First-principles data

Formula	Symmetry	Method	Result	observed
trigonal potassium scandium double molybdate	P-3m1, No. 164	DFT-r2SCAN	slope of Eg versus pressure 6.5 meV/GPa; computed band gap volume deformation potential -0.21 eV; computed derivative of the smallest direct gap with respect to ln V -0.21 eV; modulus of hydrostatic compression 31.7 GPa	-
chalcopyrite CuInS2	I-42d	DFT-r2SCAN	slope of Eg versus pressure 42.4 meV/GPa; computed band gap volume deformation potential -3.12 eV; computed derivative of the smallest direct gap with respect to ln V -3.12 eV; modulus of hydrostatic compression 73.6 GPa	bulk modulus = 75 GPa
orthorhombic zinc phosphinate	Pmma, No. 51	r2SCAN+rVV10	slope of Eg versus pressure -68.3 meV/GPa; computed band gap volume deformation potential 2.10 eV; computed derivative of the smallest direct gap with respect to ln V 1.17 eV; modulus of hydrostatic compression 30.7 GPa	-
rhombohedral Mg2InCr3S8	R-3m, No. 166	DFT-r2SCAN	slope of Eg versus pressure 6.5 meV/GPa; computed band gap volume deformation potential -0.54 eV; d ln μ/d ln V of the magnetic moment μ 0.38; modulus of hydrostatic compression 82.4 GPa	-